Computed values

Within DFT-r2SCAN, ZrRhSn in P-62c is found to have a wavelength of the dip in R(λ) of 450 nm and a reflectivity at the dip of 47 %.

Within DFT-r2SCAN, LaY7O12 in I212121 is found to have an energy offset between the first and second valence bands of 0.08 eV.

YPd2Zn in Pmma was studied in OFR2 (remark: doubtful: it includes the strain energy of another functional's geometry), where its E_form equals -0.7 eV per atom.

cubic GaP(110)/tetragonal InGaP2(112) [zincblende (110)] was studied in r2SCAN+rVV10 with HSE06 band edges (remark: not checked against measurements), where its hole barrier from GaP into InGaP2 equals -0.17 eV and its electron barrier from InGaP2 into GaP equals 0.26 eV.

Within DFT-HSE06, K3LiMn2Cl9 in P-3m1 is found to have a highest Mn on-site moment magnitude within atom-centered spheres of 4.19 μB.

Within r2SCAN + spin-orbit coupling, negative charge carriers (e⁻) in ZrOsSi in Pnma (remark: The undoped crystal's own electrons and holes change the coefficient by 10 μV/K or more up to 10²¹ per cm³ at 300 K, up to 10²¹ at 600 K and up to 10²¹ at 900 K, and the second set's often at heavier doping and lower temperature too. Those values, of which some even have their sign reversed, hang on the overlap, and on giving electrons and holes the same relaxation time. HSE06 gives these bands a gap of 0.02 eV) is found to have a thermoelectric power (TEP) at 900 K with doping of 1e+18 per cubic centimetre of -26 uV/K, a thermoelectric power (TEP) at 900 K with doping of 1e+19 per cubic centimetre of -27 uV/K, a thermoelectric power (TEP) at 900 K with doping of 1e+20 per cubic centimetre of -33 uV/K and a thermoelectric power (TEP) at 900 K with doping of 1e+21 per cubic centimetre of -80 uV/K.

MgZn3S4 in P-43m was studied in DFT-HSE06, where its theoretical band gap equals 3.6 eV. Experiment gives Zn0.75Mg0.25S (alloy, P63mc) a band gap of 3.95 eV (film, 300 K, optical transmission).

CePmN2 in R-3m was studied in DFT-r2SCAN (remark: 4f moments left out; the magnetic order is undecided), where its site magnetic moment (max.) equals 0.56 μB, its magnetization equals 0.00 T, its unsigned degree of spin polarisation at E_F equals 0.00 % and its E(lowest non-FM order) − E(FM) equals 0.0 meV per magnetic atom.

Within r2SCAN+D3(BJ), ZrHf2Se4Te2 in P3m1 (on the lattice of ZrPt2Se4Te2) is found to have a frequency of the lowest Γ-point optical mode (negative values denote imaginary frequencies) of 36.75 cm^-1.

Li2ZrSn3S6 in C2/m was studied in DFT-r2SCAN, where its theoretical band gap equals 0.9 eV.

Within DFT-r2SCAN, NaPb in I4_1/acd is found to have a distance to the convex hull of 0.0 meV/atom, an atomisation energy per atom of 2.22 eV per atom, a ρ_calc of 6.11 g/cm^3 and an E_form (SOC) of -0.298 eV per atom. In the lab, it shows a formation enthalpy of -45.9 kJ/mol (298 K).

Within rVV10, L12 NbZn3 in Pm-3m is found to have a V/N of 15 Å³ per atom. In the lab, NbZn3 (Pm-3m) shows a volume of 15.22 Å³/atom (diffraction).

Within r2SCAN with HSE06 band edges, MnTi on amorphous Al2O3 (remark: a learned potential made the glass; doubtful) is found to have a p-type SBH of 4.748 eV.

Within a photodiode's simulation (drift-diffusion, with HSE06's gap and carriers and r2SCAN+rVV10's spectrum), Zn2Si2AsP3 in C2 is found to have a product of 3 dB bandwidth and QE of 0.00 GHz.

Within rev-vdW-DF2, Si2Te3 in R-3m is found to have a N(E) within ~0.2 eV of E_F of 0.484 states/eV per atom.

Au4InSn12 in Im-3 was studied in DFT-r2SCAN, where its N(E_F) including spin-orbit coupling equals 0.43 per eV per atom.

Hf2PdAg3 in P4mm was studied in DFT-HSE06, where its theoretical band gap equals 0.0 eV.

The silicon-vacancy pair (Si_Hf–V_Hf) in hafnon (HfSiO4) was studied in DFT-r2SCAN (remark: the host may rearrange around Si_Hf–v_Hf(+2); the host may rearrange around v_Hf(+2)), where its complex binding energy (Si_Hf (q = 0) + V_Hf (q = +2) -> (Si_Hf–V_Hf) (q = +2), isolated defects minus complex) equals 2.30 eV.

Within r2SCAN+rVV10, RbNaCuBr4 in P-1 is found to have an a-axis electron effective mass of 0.80 m0 and an electron effective mass along a direction 11° from the reciprocal axis c* of 44 m0.

Within r2SCAN+U, CsV3F9 in P6/mmm is found to have a magnitude of C_Q(V) of 6.54 MHz and a position of the highest-frequency peak in the vanadium NQR spectrum of 1.39 MHz.

Tl3IF2 in P2_1/m was studied in r2SCAN+rVV10, where its theoretical direct gap E_g,dir with spin-orbit coupling included equals 2.51 eV.

Within HSE06 + spin-orbit coupling, negative charge carriers (e⁻) in Mg2V2O7 in C2/c is found to have a thermoelectric power (TEP) at 300 K with doping of 1e+18 per cubic centimetre of -728 uV/K, a thermoelectric power (TEP) at 300 K with doping of 1e+19 per cubic centimetre of -529 uV/K, a thermoelectric power (TEP) at 300 K with doping of 1e+20 per cubic centimetre of -331 uV/K and a thermoelectric power (TEP) at 300 K with doping of 1e+21 per cubic centimetre of -134 uV/K.

Ga2AlAs2P in P3m1 was studied in GAM, where its compression modulus equals 63 GPa.

Ag2CdGeTe2Se2 in C2 was studied in DFT-r2SCAN, where its compression modulus equals 45 GPa.